Q: What does PBEsol+DMFT give for LaNiO3 in R-3c?
A: The electronic heat capacity coefficient γ is 9.525 mJ/(mol K²).
Experiment gives LaNiO3 (R-3c) a Sommerfeld coefficient of 11.7 mJ/(mol K²) (on a single crystal).

Task: estimate the r2SCAN+rVV10 result for trigonal Cs3AgPb2Br9 (cesium silver lead bromide) in P-3m1, #164.
Answer: energy above hull 27 meV/atom, cohesive energy 3.00 eV/atom, states at Fermi level 0.32 per eV per atom, unenhanced Sommerfeld coefficient 11.4 mJ/(mol K²), density 4.96 g/cm³ and formation energy with spin-orbit coupling -1.301 eV/atom

Q: What does PBEsol+DMFT give for tetragonal RuCoSi (ruthenium cobalt silicide) in P4/nmm, #129 (+1.5% isotropic strain within the (001) plane)?
A: The electronic heat capacity coefficient γ is 13.989 mJ/(mol K²).

Task: estimate the PBEsol+DMFT result for trigonal Rh-Pt compound RhPt2 in P-3m1, #164.
Answer: electronic heat capacity coefficient γ 16.446 mJ/(mol K²)

Q: What does r²SCAN give for KNO3-IV?
A: The isochoric heat capacity (50 K) is 31.0 J/(mol K), the isochoric heat capacity (100 K) is 57.5 J/(mol K), the isochoric heat capacity (200 K) is 73.5 J/(mol K), the isochoric heat capacity (298 K) is 83.5 J/(mol K), the isochoric heat capacity (600 K) is 105.0 J/(mol K) and the isochoric heat capacity (1000 K) is 116.0 J/(mol K).
In the lab, it shows a heat capacity of 96.27 J/(mol K) (orthorhombic G0_2 type, 298 K).

Q: What does r²SCAN give for Nb4AuGeC2 in P-6m2?
A: The energy above hull is 55 meV/atom, the cohesive energy is 6.55 eV/atom, the states at Fermi level is 0.62 per eV per atom, the unenhanced Sommerfeld coefficient is 11.68 mJ/(mol K²), the density is 9.39 g/cm³ and the formation energy with spin-orbit coupling is -0.530 eV/atom.

Task: estimate the r²SCAN result for tetragonal Mg-Zr-Al compound MgZrAl2 in P4/mmm, #123.
Answer: energy above hull 53 meV/atom, cohesive energy 4.05 eV/atom, states at Fermi level 0.27 per eV per atom, unenhanced Sommerfeld coefficient 2.52 mJ/(mol K²) and density 3.84 g/cm³

Q: What does r²SCAN give for monoclinic Cu-Au-Zn compound CuAu3Zn in C2/c, #15?
A: The energy above hull is 3 meV/atom, the cohesive energy is 3.26 eV/atom, the states at Fermi level is 0.26 per eV per atom, the unenhanced Sommerfeld coefficient is 3.00 mJ/(mol K²), the density is 15.36 g/cm³ and the formation energy with spin-orbit coupling is -0.137 eV/atom.

Q: What does PBEsol+DMFT give for cubic Co-Ga compound Co3Ga in Fm-3m, #225?
A: The electronic heat capacity coefficient γ is 80.80 mJ/(mol K²).

Q: What does r²SCAN give for Ca3Cu3Zn in C2/m?
A: The energy above hull is 13 meV/atom, the cohesive energy is 2.92 eV/atom, the states at Fermi level is 0.50 per eV per atom, the unenhanced Sommerfeld coefficient is 8.26 mJ/(mol K²) and the density is 4.08 g/cm³.

Task: estimate the PBEsol+DMFT result for a nanosheet of rhombohedral Zr3VS8 (zirconium vanadium sulfide) in R-3m, #166 (thickness 1 layer).
Answer: electronic heat capacity coefficient γ 47.64 mJ/(mol K²)

Q: What does r²SCAN give for tetragonal BaCoRuGe2 (barium cobalt ruthenium germanide) in I-4m2, #119?
A: The energy above hull is 53 meV/atom, the cohesive energy is 4.57 eV/atom, the states at Fermi level is 0.45 per eV per atom, the unenhanced Sommerfeld coefficient is 5.35 mJ/(mol K²) and the density is 7.19 g/cm³.

Task: estimate the PBEsol+DMFT result for PdPt2Sb2 in R-3m.
Answer: electronic heat capacity coefficient γ 4.285 mJ/(mol K²)

Q: What does r2SCAN+U give for Ag3Co2Cl8 in C2/m?
A: The energy above hull is 52 meV/atom, the states at Fermi level is 0.54 per eV per atom, the unenhanced Sommerfeld coefficient is 16.4 mJ/(mol K²) and the density is 3.93 g/cm³.

Task: estimate the r²SCAN result for rhombohedral Ba-Ir-Zn compound BaIr2Zn in R3m, #160.
Answer: energy above hull 28 meV/atom, cohesive energy 4.77 eV/atom, states at Fermi level 0.56 per eV per atom, unenhanced Sommerfeld coefficient 5.32 mJ/(mol K²), density 10.34 g/cm³ and formation energy with spin-orbit coupling -0.332 eV/atom

Q: What does r2SCAN+rVV10 give for amorphous Si0.62Al0.38O1.551N0.172 (remark: a learned potential made the glass)?
A: The vibrational entropy at 300 K is 1.60 k_B per atom and the zero-point energy is 100 meV/atom.

Task: estimate the PET-MAD, harmonic, on a structure that the potential relaxed and DFT didn't result for Ga2GeO5 in P2/m.
Answer: ratio of the lowest phonon gap's upper edge to its lower (1 if there is no gap) by a learned potential 1, zero-point energy by a learned potential 76.1 meV per atom and vibrational entropy at 298 K by a learned potential 129.6 J/(mol K)

Q: What does r²SCAN give for Sr3Cu2 in R-3?
A: The energy above hull is 60 meV/atom, the cohesive energy is 2.64 eV/atom, the states at Fermi level is 0.61 per eV per atom, the unenhanced Sommerfeld coefficient is 7.20 mJ/(mol K²) and the density is 3.88 g/cm³.

Task: estimate the r²SCAN result for orthorhombic Ca-Ag-Sn compound Ca2Ag3Sn in Fmmm, #69.
Answer: energy above hull 67 meV/atom, cohesive energy 3.03 eV/atom, states at Fermi level 0.32 per eV per atom, unenhanced Sommerfeld coefficient 4.50 mJ/(mol K²), density 5.98 g/cm³ and formation energy with spin-orbit coupling -0.358 eV/atom

Q: What does PBEsol+DMFT give for monoclinic La2Nb2O7 (lanthanum niobium oxide) in C2/m, #12 (same cell size and shape as La2Ti2O7)?
A: The electronic heat capacity coefficient γ is 8.73 mJ/(mol K²).

Task: estimate the r²SCAN result for hexagonal Ba3HfIr2O9 (barium hafnium iridium oxide) in P6_3/mmc, #194.
Answer: vibrational entropy (50 K) 32 J/(mol K), vibrational entropy (100 K) 106 J/(mol K), vibrational entropy (200 K) 248 J/(mol K), vibrational entropy (298 K) 358 J/(mol K), vibrational entropy (600 K) 591 J/(mol K) and vibrational entropy (1000 K) 776 J/(mol K)

Q: What does PBEsol+DMFT give for monoclinic Ru4Co4Si3Ge in Pm, #6?
A: The electronic heat capacity coefficient γ is 44.68 mJ/(mol K²).

Task: estimate the r²SCAN result for tetragonal Mg2Zn3SeS4 in I-4m2, #119.
Answer: isochoric heat capacity (50 K) 58 J/(mol K), isochoric heat capacity (100 K) 126 J/(mol K), isochoric heat capacity (200 K) 200 J/(mol K), isochoric heat capacity (298 K) 224 J/(mol K), isochoric heat capacity (600 K) 243 J/(mol K) and isochoric heat capacity (1000 K) 247 J/(mol K)

Q: What does r²SCAN give for monoclinic NaFeVSe3 (sodium iron vanadium selenide) in P2_1/m, #11?
A: The energy above hull is 19 meV/atom, the cohesive energy is 3.90 eV/atom, the states at Fermi level is 0.17 per eV per atom, the unenhanced Sommerfeld coefficient is 2.34 mJ/(mol K²) and the density is 4.85 g/cm³.

Q: What does GGA-PBEsol give for SiSSe in I212121?
A: The lowest optical phonon at the zone centre (negative if imaginary) is 65.98 cm⁻¹, the mean linear thermal expansion coefficient at 300 K is 11.23 10⁻⁶/K, the mean Grüneisen parameter at 300 K is 0.521, the heat capacity at constant pressure at 300 K is 64.50 J/(mol K) and the entropy at 298.15 K is 85.38 J/(mol K).

Q: What does r²SCAN give for rhombohedral Ba-Pd-In compound BaPd2In in R-3m, #166?
A: The energy above hull is 10 meV/atom, the cohesive energy is 3.85 eV/atom, the states at Fermi level is 0.50 per eV per atom, the unenhanced Sommerfeld coefficient is 4.76 mJ/(mol K²) and the density is 7.43 g/cm³.

Task: estimate the r2SCAN, harmonic, at constant volume result for tetragonal Re-Al compound Re4Al3 in I4/mmm, #139.
Answer: harmonic heat capacity at 298 K by r2SCAN 154.7 J/(mol K)

Task: estimate the r²SCAN result for tetragonal Sc2MgRh5B2 (scandium magnesium rhodium boride) in P4/mbm, #127.
Answer: energy above hull 0.0 meV/atom, cohesive energy 5.81 eV/atom, states at Fermi level 0.39 per eV per atom, unenhanced Sommerfeld coefficient 9.3 mJ/(mol K²) and density 8.06 g/cm³

Task: estimate the r²SCAN result for tetragonal TiNbCN in P4/mmm, #123.
Answer: lowest optical phonon at the zone centre (negative if imaginary) 230.9 cm⁻¹, mean linear thermal expansion coefficient at 300 K 6.488 10⁻⁶/K, thermal expansion coefficient across the c axis at 300 K 6.161 10⁻⁶/K, thermal expansion coefficient along the c axis at 300 K 7.141 10⁻⁶/K, mean Grüneisen parameter at 300 K 1.956 and heat capacity at constant pressure at 300 K 76.28 J/(mol K)

Q: What does r²SCAN give for LaRhGeSi in P21/m?
A: The energy above hull is 0.0 meV/atom, the cohesive energy is 5.48 eV/atom, the states at Fermi level is 0.51 per eV per atom, the unenhanced Sommerfeld coefficient is 4.80 mJ/(mol K²) and the density is 7.18 g/cm³.

Task: estimate the r²SCAN result for hexagonal PdTa3S6 (palladium tantalum sulfide) in P6_3/mcm, #193.
Answer: energy above hull 15 meV/atom, cohesive energy 5.66 eV/atom, states at Fermi level 0.60 per eV per atom, unenhanced Sommerfeld coefficient 14.2 mJ/(mol K²), density 7.65 g/cm³ and formation energy with spin-orbit coupling -1.088 eV/atom

Task: estimate the r²SCAN result for orthorhombic Y-Sc-Zn compound YScZn4 in Immm, #71.
Answer: energy above hull 32 meV/atom, cohesive energy 2.75 eV/atom, states at Fermi level 0.57 per eV per atom, unenhanced Sommerfeld coefficient 8.04 mJ/(mol K²) and density 5.90 g/cm³